Computed values

With GW (G0W0@PBE), we obtain for cubic BAs [F-43m] (+1.6% biaxial strain in the (111) plane, other dimensions held) a theoretical E_g of 1.71 eV. Experimentally, unstrained BAs (zincblende, F-43m) has a band gap of 1.83 eV (single crystal, UV-Vis transmission).
With r2SCAN+rVV10, we obtain for KSnCl3 [R3c] a total (electronic + ionic) dielectric constant of 9.8.
Calculations on Cs2HgPdF6 [I4/mmm, #139] (non-spin-polarized) with r2SCAN meta-GGA yield a theoretical density of 5.89 g/cm3 and a cohesive energy (E_coh) of 3.28 eV/atom.
With r2SCAN+rVV10, we obtain for HgReCl6 [P-31c, #163] a theoretical density of 4.81 g/cm3, an E_hull (compound itself excluded from the hull) of -16 meV atom⁻¹ and a cohesive energy (E_coh) of 2.97 eV/atom.
With r2SCAN meta-GGA, we obtain for TaWVRu [F-43m, #216] an elastic tensor component C44 of 85.42 GPa, a ħω_p (directional average) of 3.239 eV, a direction-averaged ρλ of 23.75 10⁻¹⁶ Ω m², a polycrystalline Poisson's ratio ν (Hill average) of 0.320, a longitudinal wave speed c_L in a polycrystal of 5.398 km s⁻¹ and a polycrystalline transverse sound velocity of 2.775 km s⁻¹.
With DFT (PBE), we obtain for AlB2-type zirconium diboride [P6/mmm, #191] a min. optical phonon freq. at Γ (imag. as negative) of 451.1 1/cm.
Calculations on A15 Mo3Pt [Pm-3n, #223] with r2SCAN meta-GGA yield a total solar absorptance of a smooth, flat surface of 30 %, a −Re(ε)/Im(ε) at a wavelength of 633 nm of 0.20, an optical reflectance for 633 nm light of 69 % and a visible light transmittance of a film 10 nm thick of 9 %.
With anisotropic Eliashberg theory in PBEsol, we obtain for Ra3Au [Immm] an anisotropic Eliashberg T_c of 0.0 K.
Calculations on TaNbS [P4/nmm, #129] (wavelength: 633, thickness: 10) with r2SCAN meta-GGA yield a smallest eigenvalue of the plasma frequency tensor of 2.13 eV, an optical reflectance for 633 nm light of 58 %, a −Re(ε)/Im(ε) at a wavelength of 633 nm of 0.15, a L* of 78, a CIELAB red–green component of 1 and a yellowness (b*) of 6.
Calculations on U2In3Sn3 [Pmmm, #47] with r2SCAN meta-GGA yield an E_f of -0.30 eV/atom.
Calculations on dithallium tritelluride (Tl2Te3) [Cc, #9] with r2SCAN meta-GGA yield a net magnetic moment μ of 0.00 μB/atom.
With phonons alone in PBEsol, at 300 K, we obtain for AcAl2Si2 [P-3m1] an electron MFP at room temperature of 10.2 nm.